{"formula": "Li3TlPa4S12", "sg": "Im-3", "xc": "r2SCAN", "volume [Å³ per atom]": 24.4}
{"formula": "Sr₃Ag₇In₂", "sg": "#166", "xc": "r2SCAN", "volume [Å³ per atom]": 23.7}
{"formula": "LiCuP₃O₉", "sg": "#2", "xc": "r2SCAN+U", "volume [Å³ per atom]": 12.0, "measured": "volume = 11.98 Å³/atom (diffraction)"}
{"formula": "Sr₂Mg₂As₃", "sg": "#12", "xc": "r2SCAN+rVV10", "volume [Å³ per atom]": 25.7}
{"formula": "AgAuCl6", "sg": "C2/m", "xc": "r2SCAN+rVV10", "volume [Å³ per atom]": 26.8}
{"formula": "LiMg₂Ga₂AlTe₅", "sg": "#63", "xc": "r2SCAN+rVV10", "volume [Å³ per atom]": 30.7}
{"formula": "Tl₂HfW₃O₁₂", "sg": "#166", "xc": "r2SCAN", "volume [Å³ per atom]": 15.6}
{"formula": "GaSH", "sg": "#1", "xc": "r2SCAN+D3(BJ)", "volume [Å³ per atom]": 18.8}
{"formula": "Hf₆Nb₂WIn₃", "sg": "#65", "xc": "optPBE-vdW", "volume [Å³ per atom]": 20.9}
{"formula": "A15 Cr₃Os", "xc": "r2SCAN", "volume [Å³ per atom]": 12.2, "measured": "volume = 12.79 Å³/atom (diffraction)"}
{"formula": "Pb₂FeTaO₆", "sg": "#123", "case": "-2.4% (110) biaxial strain", "xc": "r2SCAN", "remark": "not the ground state", "volume [Å³ per atom]": 12.5}
{"formula": "AgSn₂SbTe₂Se₂", "sg": "#65", "xc": "r2SCAN+rVV10", "volume [Å³ per atom]": 27.6}
{"formula": "CsRbIn₂Br₄", "sg": "#5", "case": "C2-type order, 67% pairs of dissimilar atoms", "xc": "PET-MAD-S 1.6 (machine-learned potential)", "volume [Å³ per atom]": 40.2}
{"formula": "BiNbO₄", "sg": "#9", "xc": "r2SCAN", "volume [Å³ per atom]": 18.6, "measured": "BiNbO4 (P-1): volume = 13.55 Å³/atom (diffraction)"}
{"formula": "BaUCuAs₃", "sg": "#63", "xc": "r2SCAN+rVV10", "volume [Å³ per atom]": 24.9}
{"formula": "ZrTi₂As", "sg": "#63", "xc": "r2SCAN", "volume [Å³ per atom]": 17.8}
{"formula": "UMn₂Al₁₀", "sg": "#63", "xc": "r2SCAN", "volume [Å³ per atom]": 16.1}
{"formula": "AlB2-type LuB₂", "sg": "#191", "xc": "r2SCAN", "volume [Å³ per atom]": 11.1, "measured": "volume = 11.26 Å³/atom (diffraction)"}
{"formula": "NaBa₄AgAs₂Te₂", "sg": "#59", "xc": "r2SCAN+rVV10", "volume [Å³ per atom]": 34.2}
{"formula": "CaIr(BO₃)₂", "sg": "#148", "xc": "r2SCAN", "volume [Å³ per atom]": 10.6}
{"formula": "KBiSe₂", "sg": "#160", "case": "at 4.5 GPa", "xc": "PBEsol", "volume [Å³ per atom]": 27.1, "measured": "KBiSe2 (R-3m) at ambient pressure: volume = 30.22 Å³/atom (298 K, diffraction)"}
{"formula": "Ba₂CdH₆", "sg": "#139", "xc": "MS2", "volume [Å³ per atom]": 14.7}
{"formula": "B4N2PAs", "sg": "P3m1", "xc": "PET-MAD-S 1.6 (machine-learned potential)", "volume [Å³ per atom]": 9.3}
{"formula": "trirutile LiFe₂F₆", "sg": "#102", "xc": "r2SCAN+U", "volume [Å³ per atom]": 11.2, "measured": "volume = 11.34 Å³/atom (diffraction)"}